Simulation summary

Ti4Al2Po in P4/nmm
functional: DFT (r2SCAN)
maximum local magnetic moment: 1.45 μB
Js: 0.00 T
absolute spin polarisation at the Fermi level: 0.00 %
energy of the lowest non-ferromagnetic order relative to the ferromagnetic state: -148 meV per magnetic atom

CoNi2Ag in R-3m
functional: DFT (r2SCAN)
near-Fermi-level density of states (DOS, window half-width ≈ 0.2 eV): 0.979 states/eV per atom
⟨vF⟩: 3.709 10⁵ m/s
spin polarisation of the electronic states near the Fermi level: -71.07 %
highest spin magnetic moment among all atomic sites: 2.059 μB

Mg2ScCr3O6(CO3)2 in P1
functional: DFT (r2SCAN)
formation enthalpy: -2.43 eV/atom

ureyite (NaCrSi2O6)
functional: MS2
volume per atom: 10.5 Å³/atom
experiment: volume = 10.50 Å³/atom (297 K, diffraction)

Cs2MnBr5 in P4/mmm
functional: r²SCAN+rVV10
formation enthalpy: -1.55 eV/atom

LaRh2Pd3 in Cmmm
functional: DFT (r2SCAN)
ε″ (interband, 3 eV): 13
ε″ (interband, 5 eV): 7.5

Cr2Ir in Cmcm
functional: DFT (r2SCAN)
remark: doubtful: the average over energy may be far from the value at the Fermi level itself, and can even change the other way
near-Fermi-level density of states (DOS, window half-width ≈ 0.2 eV): 1.060 states/eV per atom

C2/m Ni3Sn4(100) on R-3m NaLuS2(10-14)
functional: r²SCAN+rVV10 with HSE06 band edges
remark: this method failed a lab check: a barrier's change between two metals on one substrate
electron injection barrier: 1.23 eV
hole injection barrier: 2.02 eV

baddeleyite TiO2
functional: hybrid DFT (HSE06)
computed band gap: 3.80 eV
experiment: TiO2 (phase not stated): band gap = 3.0 eV (298 K)

Pt3AuAs8 in R-3
functional: DFT (r2SCAN)
volume per atom: 18.6 Å³/atom

AgReCl4 in P-1
functional: r²SCAN+rVV10
effective mass of electrons (14° from the normal to the a–c plane): 2.5 mₑ
electron effective mass at 14° from c*: 4.6 mₑ
me* at 13° from a: 12 mₑ

TiV2 in P63/mmc
functional: DFT (r2SCAN)
Bader volume averaged over Ti sites: 12.0 Å^3
Bader volume averaged over V sites: 16.3 Å^3